Simulation summary

Ti6Co5Ir (#71) | HSE | N(E) within ~0.4 eV of EF: 0.384 states/eV per atom | spin polarisation in the vicinity of the Fermi level: 58.24 % | maximum site-projected spin moment: 1.811 μ_B
CoInAs (#31) | r²SCAN | Vzz at the Co nucleus: 0.94 ×10²¹ V/m² | η of the EFG at Co: 0.34 | size of the Co NMR quadrupolar coupling CQ: 9.50 MHz | frequency of the uppermost Co NQR line: 2.01 MHz | Vzz at the In nucleus: -25.7 ×10²¹ V/m² | η of the EFG at In: 0.99
K2TlLaBr6 (R3) | r2SCAN+rVV10 | nearest-neighbour La–Br distance: 2.94 Å | nearest-neighbour K–Br distance: 3.21 Å | nearest-neighbour Tl–Br distance: 3.21 Å
SrZn2AlSi (I4mm) | r²SCAN | room-temperature resistivity: 15.6 uOhm cm
Cd2SnSiP4 (I-4) | r2SCAN + spin-orbit coupling | carrier concentration n = p in the undoped material at 900 K: 4e+15 cm^-3
Cd2(SO4)(OH)2 (#15), substitutional nitrogen impurity at the oxygen site, site 8f at 0.11 0.42 0.41 | r2SCAN with HSE06 band edges | no-phonon line energy for hole trapping by the defect in charge state -1: 2.33 eV | Franck–Condon shift for hole capture at charge -1: 1.13 eV | average vibrational quantum for hole capture by a center of charge -1: 59 meV | lower bound on the Huang–Rhys factor S for hole capture in charge state -1: 19.1 | classical barrier for nonradiative hole capture in charge state -1: 0.32 eV | peak emission energy Eem for hole capture at charge -1 (if radiative): 1.20 eV
SrIr3Al2 (#191), 193Ir Mössbauer spectroscopy | r²SCAN | δ(Ir) relative to metallic Ir: 0.31 mm/s
BaSnSiS4 (#11) | r2SCAN+rVV10 | E above hull: 21 meV atom⁻¹ | E_coh: 4.52 eV/atom | theoretical density: 3.92 g/cm³ | formation energy E_f calculated with spin–orbit coupling (SOC): -1.256 eV/atom
Ge, complex formed by a substitutional arsenic dopant and a substitutional boron dopant | HSE | magnetic moment (q = 0): 0 μ_B
ZnNb4Te8 (F-43m) | r2SCAN+rVV10 | elastic stiffness constant C11: 99.0 GPa | elastic stiffness constant C12: 38.3 GPa | elastic stiffness constant C44: 36.5 GPa
K2CuAl3F12 (#166) | r²SCAN | Vzz at the K nucleus: -0.182 ×10²¹ V/m² | η of the EFG at K: 0.00 | size of the K NMR quadrupolar coupling CQ: 0.265 MHz | frequency of the uppermost K NQR line: 0.133 MHz | Vzz at the Cu nucleus: 4.66 ×10²¹ V/m² | η of the EFG at Cu: 0.00
LaTe2O5Br (#139) | r2SCAN+rVV10 | mean atomic volume: 15.3 Å³/atom
CoAl5 (#140), neutral cobalt monovacancy, 24-atom cell | HSE | N(E) within ~0.4 eV of EF: 0.272 states/eV per atom
Sc5As4Se (#87) | r²SCAN | E_form: -1.69 eV/atom
Ca4MgAu (#15) | r²SCAN | calculated band gap: 0.00 eV
TiNb2N3 (#187), neutral titanium monovacancy, 48-atom cell, from the pure elements | PET-OMAD-S (machine-learned potential) | ΔEf: 3.56 eV
EuHBr (#129) | r²SCAN | conduction-band effective mass parallel to the ab plane: 0.48 m₀ | electron effective mass along c: 1.4 m₀
GeO2 (Ama2), holes | r2SCAN + spin-orbit coupling (remark: The holes are so heavy that they may hop rather than move in bands, which the calculation assumes) | S at carrier concentration 1e+18 cm⁻³ and T = 900 K: 917 μV/K | S at carrier concentration 1e+19 cm⁻³ and T = 900 K: 718 μV/K | S at carrier concentration 1e+20 cm⁻³ and T = 900 K: 520 μV/K | S at carrier concentration 1e+21 cm⁻³ and T = 900 K: 323 μV/K
CuAsP (#14) | r²SCAN | Frohlich constant for electrons: 0.023 | electron polaron binding energy Ep: 0.47 meV | polaron-renormalized electron effective mass: 0.33 m₀ | average ħω_LO: 20 meV
HgGe3Si4As2 (#164) | G₀W₀@r2SCAN (with r2SCAN's spin-orbit coupling added) | minimum vertical band gap from one-shot GW with spin-orbit coupling: 1.20 eV | calculated direct QP gap minus fundamental QP gap (G_0W_0, SOC included): 0.27 eV
K3Y2CrSe6 (#12) | r2SCAN+rVV10 | mean K Bader volume: 21.1 Å3 | mean Y Bader volume: 15.1 Å3 | mean Cr Bader volume: 11.6 Å3 | mean Se Bader volume: 36.1 Å3
CaBi2O5 (P21/c) | r2SCAN shifted to the HSE06 gap | calculated optical absorption onset relative to Eg: 0.01 eV | direct absorption edge (α = 10 μm⁻¹): 2.32 eV | linear absorption coefficient (direct transitions, 589 nm): 0.00 per μm | ideal PCE at 0.5 μm absorber thickness (direct transitions only): 19.2 %
ordered GeSe0.25S0.75 (#2) | r2SCAN+rVV10 | hole effective mass at 5° from the normal to the ab plane: 0.58 m₀ | hole effective mass at 39° from the b axis: 1.4 m₀ | valence-band hole effective mass at an angle of 42° to the reciprocal axis a*: 1.8 m₀
beta-Mg2V2O7, -0.5% uniaxial strain along [010] | GGA-PBEsol | mean atomic volume: 12.1 Å³/atom [experiment: unstrained Mg2V2O7 (P-1): volume = 12.13 Å³/atom (diffraction)]
ZnV2Ga4 (#139) | r²SCAN | mean atomic volume: 15.3 Å³/atom
(010) Na4FeAl3O8 surface (#1) | r²SCAN (remark: may be polar) | specific surface energy: 1.33 J m⁻²
MoRu5Si4 (#123) | optB88-vdW | mean atomic volume: 13.2 Å³/atom
(101) Ca5Ag3 surface (#140), top layer Ca, then Ca and Ag and, on the other side, top layer Ca, then Ag | r²SCAN | average surface energy: 0.67 J m⁻² | tensile surface stress averaged over both faces and all in-plane directions: 0.6 N/m
Sn2Pb3Si3 (#38), +1.5% biaxial strain in the (001) plane | r²SCAN | longest Pb–neighbour distance in the first coordination sphere: 2.908 Å | strain component in the direction normal to (001): -1.478 %
Sc4Rh2CuIn (R-3m) | r²SCAN | Vzz at the Rh nucleus: -0.24 ×10²¹ V/m² | η of the EFG at Rh: 0.00 | Vzz at the Cu nucleus: 0.86 ×10²¹ V/m² | η of the EFG at Cu: 0.00 | size of the Cu NMR quadrupolar coupling CQ: 4.56 MHz | frequency of the uppermost Cu NQR line: 2.28 MHz
LaAgO (#129) | MACE-MPA-0 (machine-learned potential) | C44: 18.64 GPa | VRH Poisson's ratio: 0.284 | polycrystalline longitudinal elastic wave velocity vl: 3.603 km/s | aggregate shear-wave velocity VS: 1.978 km/s | elastic Debye temperature θD: 236.9 K
YCuSi (#194) | r²SCAN (remark: without LO-TO splitting) | top zone-centre optical mode: 333 cm^-1